crystal  symmetry  system  theory  volume [Å³/atom]  measured
monoclinic La₂CuPtO₆  #14  -  r2SCAN+U  12.6  -
orthorhombic Al₄As₂O₉  #55  -  r²SCAN  11.3  -
hexagonal Ti₃SiB₄  #194  -  r²SCAN  10.2  -
monoclinic Li₁₂Zn₇CrSi₄O₂₄  #6  -  r²SCAN  10.4  -
AlBiS2  C2/c  -  r²SCAN  22.0  -
monoclinic Nb₄Te₄SeS  #10  2/2 SL  r²SCAN  23.3  -
Cr6PdGa4  I4/mmm  -  r²SCAN  13.7  -
orthorhombic AgCu₂F₅  #63  -  r²SCAN  12.8  -
monoclinic AgIr(SO₄)₂  #12  -  r²SCAN  12.6  -
monoclinic Pb₂MgZnS₄  #6  -  PET-MAD-S 1.6 (machine-learned potential)  27.4  -
orthorhombic CaYPt₂  #38  -  PBEsol  21.8  -
Y3RhCu2  P-3m1  -  r²SCAN  20.5  -
hexagonal LaCo₄Ga₆  #187  -  r²SCAN  15.3  -
V7Sn  I4/mmm  -  r²SCAN  14.5  -
rhombohedral Bi₂NiGeO₆  #146  -  r2SCAN+U  12.0  -
10H-SiC  #156  at 8 GPa  OFR2  10.1  SiC (P3m1) at ambient pressure: volume = 10.34 Å³/atom (diffraction)